Within GFN1-xTB (tight binding), WMo2S2Se4 [Cm] (+1.2% uniaxial strain along [010]) is found to have a cell volume per atom of 18.8 A^3/atom. Within PET-OMat-S (machine-learned potential), RbScTe₂ [R3̄m, rhombohedral] is found to have a cell volume per atom of 34.8 A^3/atom. When Ba2NiMoO6 (Fm-3m) is measured, the volume is 13.03 Å³/atom (diffraction). double perovskite Ba2NiMoO6 [Fm-3m] was studied in r2SCAN+U, where its cell volume per atom equals 13.1 A^3/atom. KYMg₄Se₄S₂ [P3̄m1, trigonal] was studied in r²SCAN, where its cell volume per atom equals 26.0 A^3/atom. Be₂SbN₃ [Cmc2₁, orthorhombic] was studied in PET-OMat-S (machine-learned potential), where its cell volume per atom equals 9.9 A^3/atom. Ta₃Rh₅ [Cmmm, orthorhombic] ((001) in-plane biaxial strain of -0.8%) was studied in HSE, where its cell volume per atom equals 15.0 A^3/atom. Experiment gives UAl3 (Pm-3m) a volume of 19.23 Å³/atom (diffraction). L12 UAl₃ was studied in r²SCAN, where its cell volume per atom equals 19.7 A^3/atom. V₅GeB₂ [I4/mcm, tetragonal] was studied in r2SCAN+rVV10, where its cell volume per atom equals 11.3 A^3/atom. Within r2SCAN+rVV10, Si₃O₆At [C2/m, monoclinic] is found to have a cell volume per atom of 16.6 A^3/atom. Cu2AgZn3 [P4/mmm] was studied in r²SCAN, where its cell volume per atom equals 13.5 A^3/atom. ordered Cd₀.₄Hg₀.₄Zn₀.₂S [R3m, rhombohedral] ((0001) in-plane biaxial strain of +1.5%) was studied in Stillinger-Weber (force field), where its cell volume per atom equals 24.3 A^3/atom. Within r²SCAN, Pd6PbSn [P4/mmm] is found to have a cell volume per atom of 16.4 A^3/atom.